DFT results

## AlReSi (P4/nmm)
DFT-HSE06 results
volume: 13 Å³/atom

## AgCuCrF6 (C2/c)
r²SCAN+U results
energy of formation: -2.2 eV/atom

## lawsonite (CaAl<sub>2</sub>Si<sub>2</sub>O<sub>7</sub>(OH)<sub>2</sub>·H<sub>2</sub>O) (Cmcm)
optB86b-vdW results
volume: 9 Å³/atom
experimental value: volume 8.88 Å³/atom (295 K, diffraction)

## Sn<sub>2</sub>MnS<sub>4</sub> (Imma)
DFT-r2SCAN results
mean Bader basin volume (Mn): 10.9 Å³
mean Bader basin volume (Sn): 19.9 Å³
mean Bader basin volume (S): 26.6 Å³

## zinc diarsenide (P4<sub>3</sub>2<sub>1</sub>2), point defect Si<sub>As</sub>, site 8b at 0.17 0.69 0.45
DFT-HSE06 results
remark: further charges may be stable
transition level above valence band (0/-1): 0.45 eV
transition level below conduction band (0/-1): 1.28 eV

## CaRb<sub>2</sub>Si<sub>4</sub>O<sub>10</sub> (P-1)
DFT-r2SCAN results
nearest neighbours (Si–O): 1.57 Å
nearest neighbours (Ca–O): 2.22 Å
nearest neighbours (Rb–O): 2.69 Å

## V<sub>4</sub>Bi<sub>3</sub>EuO<sub>16</sub> (P-4m2)
DFT-r2SCAN results
mean Bader charge (Eu): 2.20 e
mean Bader charge (Bi): 2.16 e
mean Bader charge (V): 2.25 e
mean Bader charge (O): -1.11 e

## Sc2TiIn (P4/mmm)
DFT-r2SCAN results
volume: 22 Å³/atom